Computed values

Task: estimate the hybrid DFT (HSE06) result for high-temperature tetragonal niobium oxyphosphate (under biaxial strain of -0.8% in the (100) plane).
Answer: lowest optical phonon at the zone centre (negative if imaginary) 24.74 cm⁻¹

Q: What does HSE06+D3 give for hexagonal zirconium disulfide [#186] (under biaxial strain of -3% in the (0001) plane)?
A: The lowest optical phonon at the zone centre (negative if imaginary) is 15.94 cm⁻¹.

Q: What does SevenNet-l3i5 (machine-learned potential) give for cubic TiCo<sub>2</sub>In [#225]?
A: The lowest optical phonon at the zone centre (negative if imaginary) is 89.95 cm⁻¹.

Task: estimate the r²SCAN+D3(BJ) result for trigonal Sr<sub>3</sub>SSe<sub>2</sub> [#164].
Answer: lowest optical phonon at the zone centre (negative if imaginary) 82.38 cm⁻¹, mean electronic relative permittivity 4.593, long-wavelength refractive index (mean over directions) 2.143 and birefringence (extraordinary less ordinary index) -0.003

Task: estimate the DFT (r2SCAN) result for tetragonal CaZnGeSe<sub>4</sub> [#82].
Answer: lowest optical phonon at the zone centre (negative if imaginary) 58.53 cm⁻¹, mean electronic relative permittivity 5.489, long-wavelength refractive index (mean over directions) 2.343 and birefringence (extraordinary less ordinary index) -0.095

Task: estimate the DFT (PBEsol) result for Ba2Co2Zn [R-3m].
Answer: lowest optical phonon at the zone centre (negative if imaginary) 25.52 cm⁻¹

Q: What does DFT (PBEsol) give for Ba2ScSbO6 [Fm-3m] (+0.75% biaxial strain in the (001) plane)?
A: The lowest optical phonon at the zone centre (negative if imaginary) is 96.89 cm⁻¹, the mean electronic relative permittivity is 4.617, the long-wavelength refractive index (mean over directions) is 2.149 and the birefringence (extraordinary less ordinary index) is 0.003.

Task: estimate the DFT (PBEsol) result for rhombohedral AlGaN<sub>2</sub> [#166].
Answer: lowest optical phonon at the zone centre (negative if imaginary) 195.6 cm⁻¹

Q: What does MACE-MPA-0 (machine-learned potential) give for Sc2S [P63mc]?
A: The lowest optical phonon at the zone centre (negative if imaginary) is 61.98 cm⁻¹.

Task: estimate the DFT (r2SCAN) result for monoclinic Ba<sub>2</sub>YZrO<sub>6</sub> [#12].
Answer: lowest optical phonon at the zone centre (negative if imaginary) 41.11 cm⁻¹

Q: What does PET-OMAD-S+D3(BJ) (machine-learned potential) give for Hf2TiS5Se [Cm] (+1.5% uniaxial strain along [100])?
A: The lowest optical phonon at the zone centre (negative if imaginary) is 57.35 cm⁻¹.

Q: What does DFT (PBEsol) give for tetragonal AgCuIn<sub>2</sub>Te<sub>4</sub> [#121]?
A: The lowest optical phonon at the zone centre (negative if imaginary) is 36.70 cm⁻¹, the mean lattice thermal conductivity at 300 K is 4.123 W/(m K), the lattice thermal conductivity across the c axis at 300 K is 4.284 W/(m K), the lattice thermal conductivity along the c axis at 300 K is 3.800 W/(m K) and the mean lattice thermal conductivity at 300 K with a single isotope of each element is 4.153 W/(m K).

Q: What does HSE06+D3(BJ) give for orthorhombic AuRhF<sub>4</sub> [#65] (same cell size and shape as AgRhF<sub>4</sub>)?
A: The lowest optical phonon at the zone centre (negative if imaginary) is -73.47 cm⁻¹.

Measurements on unstrained Si3N4 (P63/m) find a thermal conductivity of 29 W/(m K) (ceramic, hot-pressed sintered body) and a thermal conductivity of 69 W/(m K) (in the basal plane, 300 K). Measurements on unstrained Si3N4 (β, P63/m) find a thermal conductivity of 180 W/(m K) (along c, individual grain in sintered ceramic, thermoreflectance microscopy).
Task: estimate the DFT (PBEsol) result for β-silicon nitride (under biaxial strain of +1% in the (0001) plane).
Answer: lowest optical phonon at the zone centre (negative if imaginary) 180.2 cm⁻¹, mean lattice thermal conductivity at 300 K 164.9 W/(m K), lattice thermal conductivity across the c axis at 300 K 115.9 W/(m K), lattice thermal conductivity along the c axis at 300 K 262.7 W/(m K) and mean lattice thermal conductivity at 300 K with a single isotope of each element 172.3 W/(m K)

Q: What does hybrid DFT (HSE06) give for trigonal GaAl<sub>5</sub>SbAs<sub>5</sub> [#156]?
A: The lowest optical phonon at the zone centre (negative if imaginary) is 40.66 cm⁻¹.

Q: What does DFT (PBEsol) give for CdCu2SiS4 [Pmn21]?
A: The lowest optical phonon at the zone centre (negative if imaginary) is 49.43 cm⁻¹.

Q: What does DFT (PBEsol) give for Ir2PtNi [I-4m2] (+1.5% biaxial strain in the (001) plane, other dimensions held)?
A: The lowest optical phonon at the zone centre (negative if imaginary) is 134.6 cm⁻¹.

Task: estimate the DFT (PBEsol) result for tetragonal Ir<sub>2</sub>InPb [#123] (same cell size and shape as Ir<sub>2</sub>InGa).
Answer: lowest optical phonon at the zone centre (negative if imaginary) 102.1 cm⁻¹

Q: What does DFT (PBEsol) give for hexagonal titanium monoxide [#189] (under biaxial strain of -1.6% in the (10-10) plane)?
A: The lowest optical phonon at the zone centre (negative if imaginary) is 257.7 cm⁻¹.

Task: estimate the SevenNet-l3i5 (machine-learned potential) result for hexagonal Ru<sub>2</sub>Co [#194] (same cell size and shape as Fe<sub>2</sub>Co).
Answer: lowest optical phonon at the zone centre (negative if imaginary) -67.36 cm⁻¹

Task: estimate the DFT (PBEsol) result for orthorhombic Be<sub>2</sub>Cd<sub>3</sub>STe<sub>4</sub> [#44] (at 2 GPa).
Answer: lowest optical phonon at the zone centre (negative if imaginary) 24.76 cm⁻¹

Q: What does DFT (PBEsol) give for hexagonal Hf<sub>3</sub>TiC<sub>2</sub>N<sub>2</sub> [#187]?
A: The lowest optical phonon at the zone centre (negative if imaginary) is 75.51 cm⁻¹, the resistivity from phonons at 300 K (in the basal plane) is 45.87 μΩ cm, the resistivity from phonons at 300 K (along c) is 22.68 μΩ cm, the electron-phonon coupling constant λ is 0.441 and the electrons' mean free path at 300 K is 5.830 nm.

Q: What does DFT (r2SCAN) give for Rb3K3TeS2Se3 [R3] (+1.5% uniaxial strain along [1-100], other dimensions held)?
A: The lowest optical phonon at the zone centre (negative if imaginary) is 41.75 cm⁻¹.

Task: estimate the DFT (r2SCAN) result for rhombohedral SrPtPdZn [#160].
Answer: lowest optical phonon at the zone centre (negative if imaginary) 74.72 cm⁻¹

Task: estimate the PET-MAD-S 1.6 (machine-learned potential) result for trigonal HfTaGaC [#164] (+1% equibiaxial strain in (11-20), other strain components zero).
Answer: lowest optical phonon at the zone centre (negative if imaginary) 57.18 cm⁻¹

Q: What does DFT (r2SCAN) give for monoclinic Sr<sub>2</sub>SnSiGe [#6]?
A: The lowest optical phonon at the zone centre (negative if imaginary) is 72.48 cm⁻¹.

Task: estimate the MACE-MPA-0 (machine-learned potential) result for Sr2Au2ZnSi5 [Amm2] (-1% uniaxial strain along [100]).
Answer: lowest optical phonon at the zone centre (negative if imaginary) 60.49 cm⁻¹

Q: What does rVV10 give for tetradymite-type Bi2Te2Se [R-3m] (+1.8% shear strain between [11-20] and [1-100])?
A: The lowest optical phonon at the zone centre (negative if imaginary) is 35.81 cm⁻¹.

Q: What does hybrid DFT (HSE06) give for orthorhombic K<sub>2</sub>CuBi [#63]?
A: The lowest optical phonon at the zone centre (negative if imaginary) is 33.26 cm⁻¹.

Q: What does PET-MAD-S 1.6 (machine-learned potential) give for rhombohedral BaCu<sub>3</sub>Si [#160] (remark: doubtful: the cell isn't fully relaxed)?
A: The lowest optical phonon at the zone centre (negative if imaginary) is 24.74 cm⁻¹.

Task: estimate the SevenNet-l3i5+D3(BJ) (machine-learned potential) result for AgGa4AlS8 [P-42m].
Answer: lowest optical phonon at the zone centre (negative if imaginary) 50.62 cm⁻¹

Q: What does PET-OMat-S (machine-learned potential) give for tetragonal zirconium monosulfide [#129]?
A: The lowest optical phonon at the zone centre (negative if imaginary) is 39.24 cm⁻¹.